Simulation summary

BeCdO2 [Pmn21] / PBEsol (remark: doubtful) / average high-frequency dielectric constant: 5.016 / long-wavelength refractive index n∞ averaged over polarisation directions: 2.240
Li2InGaSe4 [I-4, no. 82] / SOGGA11 / average high-frequency dielectric constant: 5.073 / long-wavelength refractive index n∞ averaged over polarisation directions: 2.252 / optical birefringence (extraordinary minus ordinary): 0.072
CaGa2SiP4 [I-42m, no. 121] / PBEsol (remark: doubtful) / average high-frequency dielectric constant: 11.29 / long-wavelength refractive index n∞ averaged over polarisation directions: 3.360
CsRbSe2 [Pmc21] / r²SCAN+D3(BJ) / average high-frequency dielectric constant: 4.003 / long-wavelength refractive index n∞ averaged over polarisation directions: 2.001
KNaNb2O6 [Pm, no. 6] / SG4 / average high-frequency dielectric constant: 5.308 / long-wavelength refractive index n∞ averaged over polarisation directions: 2.304 [experiment: KNaNb2O6 (alloy, Amm2): electronic permittivity 4.8 (99% dense, 295 K, oscillator fit to infrared reflectivity and THz spectra); Na0.5K0.5NbO3 (alloy, Amm2): refractive index 2.247 (film, at 670 nm, in the basal plane, 298 K, waveguide refractometry)]
NaIrS2 [P-3m1, no. 164] / LDA (remark: doubtful) / average high-frequency dielectric constant: 10.49 / long-wavelength refractive index n∞ averaged over polarisation directions: 3.239
HP-Bi2O3 / r²SCAN+D4 / average high-frequency dielectric constant: 6.383 / long-wavelength refractive index n∞ averaged over polarisation directions: 2.526 / optical birefringence (extraordinary minus ordinary): 0.038 [experiment: Bi2O3 (cubic): refractive index 2.42 (at 589 nm)]
CdZn2Te3 [Cc, no. 9], biaxially strained by -0.75% in the (001) plane / PBEsol (remark: doubtful) / average high-frequency dielectric constant: 9.068 / long-wavelength refractive index n∞ averaged over polarisation directions: 3.011